First-principles data

1. C15 Au2Bi: r2SCAN Drude plasma energy 4.4 eV, RMS Fermi speed 0.87 ×10⁶ m/s, ħω_ln 3.7 meV, coupling-weighted RMS phonon energy 4.8 meV, product λ⟨ω²⟩ of electron-phonon coupling strength and mean-square phonon energy 25 meV², energy below which phonons contribute 50% of the EPC constant λ 3.4 meV
2. LaNiZn (P-62m): r2SCAN Drude plasma energy 3.6 eV, RMS Fermi speed 0.36 ×10⁶ m/s, ħω_ln 9.5 meV, coupling-weighted RMS phonon energy 11 meV, product λ⟨ω²⟩ of electron-phonon coupling strength and mean-square phonon energy 110 meV², energy below which phonons contribute 50% of the EPC constant λ 9.3 meV
3. WRu3 (P-6m2, no. 187): r2SCAN Drude plasma energy 7.0 eV, RMS Fermi speed 0.51 ×10⁶ m/s, ħω_ln 18 meV, coupling-weighted RMS phonon energy 20 meV, product λ⟨ω²⟩ of electron-phonon coupling strength and mean-square phonon energy 320 meV², energy below which phonons contribute 50% of the EPC constant λ 19 meV
4. HfAsS (Immm): PBEsol with spin–orbit coupling Drude plasma energy 1.6 eV, RMS Fermi speed 0.39 ×10⁶ m/s, D(EF) including both spins 0.12 per eV per atom, Eliashberg coupling constant λ 0.17, λtr 0.18, phonon energy ħω where cumulative λtr(ω) reaches λtr/2 16 meV
5. SrAuIn3 (I4mm, no. 107): r2SCAN Drude plasma energy 5.7 eV, RMS Fermi speed 0.93 ×10⁶ m/s, D(EF) including both spins 0.38 per eV per atom, Eliashberg coupling constant λ 0.44, λtr 0.43, phonon energy ħω where cumulative λtr(ω) reaches λtr/2 8.6 meV
6. CaAu2 (Imma, no. 74): r2SCAN Drude plasma energy 5.4 eV, RMS Fermi speed 0.90 ×10⁶ m/s, ħω_ln 6.2 meV, coupling-weighted RMS phonon energy 9.7 meV, product λ⟨ω²⟩ of electron-phonon coupling strength and mean-square phonon energy 31 meV², energy below which phonons contribute 50% of the EPC constant λ 5.6 meV
7. La4Pd3Ag (Pmm2, no. 25): r2SCAN Drude plasma frequency in the a direction 4.2 eV, ωp (E ∥ b) 4.9 eV, c-axis plasma frequency 3.5 eV
8. pyrite-type PdSb2: PBEsol with spin–orbit coupling Drude plasma energy 2.8 eV, RMS Fermi speed 0.48 ×10⁶ m/s, ħω_ln 11 meV, coupling-weighted RMS phonon energy 14 meV, product λ⟨ω²⟩ of electron-phonon coupling strength and mean-square phonon energy 60 meV², energy below which phonons contribute 50% of the EPC constant λ 12 meV
9. YRuSi (Pnma, no. 62): r2SCAN Drude plasma energy 3.0 eV, RMS Fermi speed 0.27 ×10⁶ m/s, D(EF) including both spins 0.80 per eV per atom, Eliashberg coupling constant λ 0.56, λtr 0.56, phonon energy ħω where cumulative λtr(ω) reaches λtr/2 18 meV
10. TmAu3Al7 (R-3c): r2SCAN Drude plasma energy 3.6 eV, RMS Fermi speed 0.69 ×10⁶ m/s, D(EF) including both spins 0.19 per eV per atom, Eliashberg coupling constant λ 0.22, λtr 0.22, phonon energy ħω where cumulative λtr(ω) reaches λtr/2 18 meV
11. ScMo2AlC2 (P63/mmc, no. 194): r2SCAN Drude plasma frequency in the a direction 2.9 eV, c-axis plasma frequency 2.5 eV
12. YTiPt6 (P4/mmm): r2SCAN Drude plasma frequency in the a direction 3.6 eV, c-axis plasma frequency 3.6 eV
13. L21 TmPd2Sn: r2SCAN Drude plasma energy 4.8 eV, RMS Fermi speed 0.62 ×10⁶ m/s, D(EF) including both spins 0.42 per eV per atom, Eliashberg coupling constant λ 0.97, λtr 1.08, phonon energy ħω where cumulative λtr(ω) reaches λtr/2 5.3 meV
14. hexagonal close-packed Ti: r2SCAN Drude plasma energy 3.9 eV, RMS Fermi speed 0.36 ×10⁶ m/s, D(EF) including both spins 0.78 per eV per atom, Eliashberg coupling constant λ 0.56, λtr 0.64, phonon energy ħω where cumulative λtr(ω) reaches λtr/2 15 meV; vs measured: plasma energy = 2.52 eV (Drude fit by eye to infrared optical constants), electron–phonon coupling constant = 0.38 (hcp)
15. ThNiSi (I41md, no. 109): r2SCAN Drude plasma frequency in the a direction 3.2 eV, c-axis plasma frequency 2.7 eV
16. HfRh3Zn2 (P-3m1, no. 164): PBEsol with spin–orbit coupling Drude plasma energy 3.9 eV, RMS Fermi speed 0.52 ×10⁶ m/s, ħω_ln 15 meV, coupling-weighted RMS phonon energy 18 meV, product λ⟨ω²⟩ of electron-phonon coupling strength and mean-square phonon energy 41 meV², energy below which phonons contribute 50% of the EPC constant λ 16 meV
17. TiGa2 (I41/amd, no. 141): r2SCAN Drude plasma energy 3.5 eV, RMS Fermi speed 0.49 ×10⁶ m/s, D(EF) including both spins 0.29 per eV per atom, Eliashberg coupling constant λ 0.21, λtr 0.23, phonon energy ħω where cumulative λtr(ω) reaches λtr/2 21 meV
18. Cu2Al3 (P-3m1, no. 164): r2SCAN Drude plasma energy 6.2 eV, RMS Fermi speed 1.06 ×10⁶ m/s, D(EF) including both spins 0.19 per eV per atom, Eliashberg coupling constant λ 0.23, λtr 0.23, phonon energy ħω where cumulative λtr(ω) reaches λtr/2 21 meV
19. CuAgAu2 (P4/mmm, no. 123): PBEsol with spin–orbit coupling Drude plasma energy 7.7 eV, RMS Fermi speed 1.09 ×10⁶ m/s, ħω_ln 10 meV, coupling-weighted RMS phonon energy 13 meV, product λ⟨ω²⟩ of electron-phonon coupling strength and mean-square phonon energy 28 meV², energy below which phonons contribute 50% of the EPC constant λ 10 meV
20. BaSrGa2Ge2 (P63/mmc): r2SCAN Drude plasma energy 3.2 eV, RMS Fermi speed 0.52 ×10⁶ m/s, D(EF) including both spins 0.38 per eV per atom, Eliashberg coupling constant λ 1.11, λtr 1.15, phonon energy ħω where cumulative λtr(ω) reaches λtr/2 6.4 meV
21. Zr2Ag (I4/mmm, no. 139): r2SCAN Drude plasma frequency in the a direction 3.7 eV, c-axis plasma frequency 4.1 eV
22. Co2Al9 (P21/c, no. 14): r2SCAN Drude plasma energy 3.2 eV, RMS Fermi speed 0.48 ×10⁶ m/s, ħω_ln 26 meV, coupling-weighted RMS phonon energy 30 meV, product λ⟨ω²⟩ of electron-phonon coupling strength and mean-square phonon energy 250 meV², energy below which phonons contribute 50% of the EPC constant λ 28 meV
23. Ti6CN5 (C2/m): r2SCAN Drude plasma energy 5.4 eV, RMS Fermi speed 0.56 ×10⁶ m/s, D(EF) including both spins 0.34 per eV per atom, Eliashberg coupling constant λ 0.52, λtr 0.63, phonon energy ħω where cumulative λtr(ω) reaches λtr/2 35 meV
24. alpha-Zr (P63/mmc): r2SCAN Drude plasma energy 4.1 eV, RMS Fermi speed 0.45 ×10⁶ m/s, ħω_ln 13 meV, coupling-weighted RMS phonon energy 14 meV, product λ⟨ω²⟩ of electron-phonon coupling strength and mean-square phonon energy 110 meV², energy below which phonons contribute 50% of the EPC constant λ 12 meV
25. MgAu2Ga (P63/mmc, no. 194): PBEsol with spin–orbit coupling Drude plasma frequency in the a direction 6.9 eV, c-axis plasma frequency 4.1 eV
26. NdMgPt (P-62m): r2SCAN Drude plasma frequency in the a direction 3.0 eV, c-axis plasma frequency 4.4 eV
27. Pr2Ni2Sn (Immm, no. 71): r2SCAN Drude plasma energy 3.2 eV, RMS Fermi speed 0.39 ×10⁶ m/s, D(EF) including both spins 0.57 per eV per atom, Eliashberg coupling constant λ 0.48, λtr 0.50, phonon energy ħω where cumulative λtr(ω) reaches λtr/2 9.9 meV
28. Bi4InSe7 (P-3m1, no. 164): PBEsol with spin–orbit coupling Drude plasma energy 1.9 eV, RMS Fermi speed 0.23 ×10⁶ m/s, D(EF) including both spins 0.73 per eV per atom, Eliashberg coupling constant λ 3.18, λtr 3.06, phonon energy ħω where cumulative λtr(ω) reaches λtr/2 6.9 meV
29. SrZn11 (I41/amd, no. 141): r2SCAN Drude plasma frequency in the a direction 4.4 eV, c-axis plasma frequency 3.9 eV
30. cubic Laves phase LuAl2 (Fd-3m, no. 227): r2SCAN Drude plasma energy 4.3 eV, RMS Fermi speed 0.50 ×10⁶ m/s, D(EF) including both spins 0.55 per eV per atom, Eliashberg coupling constant λ 0.35, λtr 0.35, phonon energy ħω where cumulative λtr(ω) reaches λtr/2 22 meV
31. LaBiS (P4/nmm, no. 129): PBEsol with spin–orbit coupling Drude plasma energy 4.1 eV, RMS Fermi speed 1.04 ×10⁶ m/s, D(EF) including both spins 0.16 per eV per atom, Eliashberg coupling constant λ 0.18, λtr 0.19, phonon energy ħω where cumulative λtr(ω) reaches λtr/2 13 meV
32. NdRh2P2 (P4/nmm, no. 129): r2SCAN Drude plasma energy 3.6 eV, RMS Fermi speed 0.39 ×10⁶ m/s, D(EF) including both spins 0.52 per eV per atom, Eliashberg coupling constant λ 0.55, λtr 0.60, phonon energy ħω where cumulative λtr(ω) reaches λtr/2 18 meV